First-principles data

r²SCAN run on Ca3PtGa3Ge2 in P-62m finished: mean atomic volume = 20.1 Å³ per atom
r²SCAN run on MgAg2SnSe4 in P-42m, -1.5% uniaxial strain along [001] finished: mean atomic volume = 27.3 Å³ per atom
r²SCAN run on La3Rh9B2As in P-3m1 finished: mean atomic volume = 16.6 Å³ per atom
r²SCAN run on Mg4SnSeS2Te2 in Pm finished: mean atomic volume = 22.9 Å³ per atom
MACE-MPA-0 (machine-learned potential) run on Ru2CuNi in P4mm finished: mean atomic volume = 12.8 Å³ per atom
HSE run on CuNbO3 in C2/m, biaxial ε∥ = -1%, (001) plane finished: mean atomic volume = 13.8 Å³ per atom [experiment: unstrained CuNbO3 (C2/m): volume 13.54 Å³/atom (diffraction)]
r²SCAN run on BaSr2ZrO5 in Immm finished: mean atomic volume = 16.6 Å³ per atom
PET-OMat-S (machine-learned potential) run on Ga5N2PAs2 in R3m finished: mean atomic volume = 18.1 Å³ per atom
GGA-PBEsol run on PtIn7 in Fm-3m finished: mean atomic volume = 22.8 Å³ per atom
r²SCAN run on Mg2Pt9Ag in P4/mmm finished: mean atomic volume = 15.3 Å³ per atom
r²SCAN run on Cs3LiTi7O16 in P1 finished: mean atomic volume = 14.3 Å³ per atom
r2SCAN+D3(BJ) run on BiAs7S12 in Pm, biaxial ε∥ = +0.8%, (010) plane finished: mean atomic volume = 22.7 Å³ per atom
r²SCAN run on Cr2Pd9Pt in P4/mmm finished: mean atomic volume = 14.8 Å³ per atom
PBE+U run on α-KLuW2O8 finished: mean atomic volume = 13.4 Å³ per atom [experiment: volume 12.78 Å³/atom (293 K, diffraction)]
MS-B86bl run on SrCoSi in P4/nmm finished: mean atomic volume = 23.2 Å³ per atom
r2SCAN+D3(BJ) run on FrCsAgInCl6 in F-43m finished: mean atomic volume = 28.8 Å³ per atom
r²SCAN run on Hf4ZnC3Te in P21/m finished: mean atomic volume = 15.8 Å³ per atom
GGA-PBEsol run on Sc2In2AlN5 in R-3m, R-3m-type order, 25% pairs of dissimilar atoms finished: mean atomic volume = 11.2 Å³ per atom
GGA-PBEsol run on Zr2CrWTa4C8 in P-1, biaxial ε∥ = -3%, (001) plane finished: mean atomic volume = 10.6 Å³ per atom
MS1 run on KNa2BN2 in I4/mmm finished: mean atomic volume = 15.3 Å³ per atom
r²SCAN run on In9SnBi2 in P4/mmm, biaxial ε∥ = +1%, (001) plane finished: mean atomic volume = 28.1 Å³ per atom
r²SCAN run on NiAgB2Br8 in P-3m1 finished: mean atomic volume = 26.6 Å³ per atom
HSE run on Ba2ZnSeO6 in Fm-3m, ε_[001] = +2.4%, uniaxial finished: mean atomic volume = 12.7 Å³ per atom
r²SCAN run on LaPtGeSi in Cmcm, no spin finished: mean atomic volume = 20.5 Å³ per atom
r²SCAN run on Zn5Ga3 in P4/mmm finished: mean atomic volume = 15.5 Å³ per atom
SG4 run on Ca4CuZn in P4/mmm finished: mean atomic volume = 28.6 Å³ per atom
r2SCAN+rVV10 run on HfCd in P4/nmm finished: mean atomic volume = 20.9 Å³ per atom
HISS run on MgNi2Te3 in P6_322, biaxial ε∥ = +0.8%, (0001) plane finished: mean atomic volume = 20.5 Å³ per atom
r2SCAN+D4 run on rock-salt CeS finished: mean atomic volume = 24.2 Å³ per atom [experiment: volume 24.11 Å³/atom (diffraction)]
r²SCAN run on Mn6BP in C2 finished: mean atomic volume = 11.6 Å³ per atom
GGA-PBEsol run on CsTlPdSe2 in Imm2 finished: mean atomic volume = 29.1 Å³ per atom
r²SCAN run on InVO4 in C2/m finished: mean atomic volume = 12.5 Å³ per atom [experiment: InVO4 (Cmcm): volume 13.53 Å³/atom (diffraction)]